Calculated properties

compound & symmetry & measured & method & remark & result \\
\hline
Cu2InTe3 & Cc & - & r2SCAN+rVV10 & - & Cu-3d N(E$_F$) per eV per Cu atom 0.34; In-5s N(E$_F$) per eV per In atom 0.013; In-5p N(E$_F$) per eV per In atom 0.066; Te-5s N(E$_F$) per eV per Te atom 0.010; Te-5p N(E$_F$) per eV per Te atom 0.51 \\
Co$_4$Ir & I4/m, no. 87 & - & DFT-r2SCAN & - & shear modulus G 102 GPa; Young's modulus 265 GPa; Poisson ratio (ν) 0.30; mass per unit volume 12.1 g/cm^3; inverse volume compressibility 218 GPa; universal anisotropy index (5G_V/G$_R$ + K$_V$/K$_R$ − 6) 1.2 \\
alpha-cristobalite SiO2 & P41212 & field gradient asymmetry 0.125 (for O), quadrupole coupling 5.3 MHz (for O, for ¹⁷O) & DFT-r2SCAN & - & V$_{zz}$(Si) -0.35 ×10²¹ V/m²; asymmetry parameter of the electric field gradient at Si 0.97; V$_{zz}$(O) 9.15 ×10²¹ V/m²; asymmetry parameter of the electric field gradient at O 0.16; O NQCC (absolute value) 5.66 MHz; maximum oxygen nuclear quadrupole resonance (NQR) frequency 1.69 MHz \\
NaNiRuF$_6$ & C2/m, no. 12 & - & r2SCAN+U & - & effective hole mass parallel to b 1.8 m_0 \\
Cu$_3$MoO$_6$ & P$\bar{1}$, no. 2 & - & DFT-r2SCAN & the magnetic order is undecided & maximum local magnetic moment 0.62 μ_B; saturation magnetisation μ_0M_s 0.09 T \\
double perovskite Sr$_2$ScReO$_6$ & - & - & DFT-r2SCAN & - & calculated minimum direct band gap 0.19 eV; calculated band gap in the presence of spin-orbit coupling 0.15 eV \\
Pb$_5$Te$_2$I$_6$ & C2/m, no. 12 & - & rev-vdW-DF2 & - & hole eff. mass (directional harmonic avg.) 1.224 m_0 \\
Nd2CuRhO6 & P21/c & - & DFT-r2SCAN & - & mass per unit volume 7.67 g/cm^3 \\